Simulation summary

Calculations on the MoMn (211) surface (space group Fd-3m) with r2SCAN yield a work function of 4.02 eV. With r2SCAN, we obtain for the antiperovskite Fe$_{3}$SnC (111) surface (outermost layer half a plane of C, subsurface Fe$_{3}$Sn) a work function of 4.75 eV. With r2SCAN, we obtain for Hf2Mo (space group I4/mmm) an EFG V$_{zz}$ (Mo) of 4.83 ×10²¹ V/m², a Mo-site field-gradient asymmetry parameter of 0.00, a Mo quadrupolar coupling constant C$_{Q}$ (absolute value) of 2.57 MHz and a max. NQR freq. (Mo) of 0.771 MHz. Calculations on Ho₂CuB₄O₁₀ (space group No. 14) with r2SCAN yield a Pugh ratio (K/G) of 1.74, a longitudinal sound velocity of 7.52 km/s, a transverse wave speed c$_{T}$ of 4.29 km/s, an average elastic wave velocity v$_{m}$ of 4.77 km/s, a T$_{Debye}$ of 683 K and a minimum lattice thermal conductivity of 2.1 W/(m·K). With r²SCAN+U, we obtain for SrNi$_{2}$(AsO$_{4}$)$_{2}$·2H$_{2}$O (space group C2/m) a Ni quadrupolar coupling constant C$_{Q}$ (absolute value) of 9.26 MHz, a max. NQR freq. (Ni) of 4.98 MHz, an EFG V$_{zz}$ (As) of 3.44 ×10²¹ V/m², an As-site field-gradient asymmetry parameter of 0.78, an As quadrupolar coupling constant C$_{Q}$ (absolute value) of 25.8 MHz and a max. NQR freq. (As) of 14.2 MHz. Calculations on orthorhombic SrZrO$_{3}$ (space group Pnma) with r2SCAN yield an EFG V$_{zz}$ (Sr) of -4.57 ×10²¹ V/m², a Sr-site field-gradient asymmetry parameter of 0.44, a Sr quadrupolar coupling constant C$_{Q}$ (absolute value) of 33.7 MHz, a max. NQR freq. (Sr) of 5.53 MHz, an EFG V$_{zz}$ (Zr) of 1.22 ×10²¹ V/m² and a Zr-site field-gradient asymmetry parameter of 0.41. When it is measured, the field gradient asymmetry is 0.62 (for Sr, by nuclear magnetic resonance) and the quadrupole coupling is 31.2 MHz (for Sr, for ⁸⁷Sr, by nuclear magnetic resonance). With r²SCAN+rVV10, we obtain for neutral V$_\text{Y}$ in YMo$_{6}$Te$_{8}$ (space group R-3) (at the Y-rich extreme) a defect formation energy without geometry optimisation of 3.07 eV and a ΔM$_{tot}$ of 0.0 μB. Calculations on the CaAuGa (100) surface (space group C2/m) (7.7-Å-thick slab) with HSE06 (remark: doubtful: it includes the strain energy of another functional's geometry) yield an E$_{surf}$ of 1.00 J/m².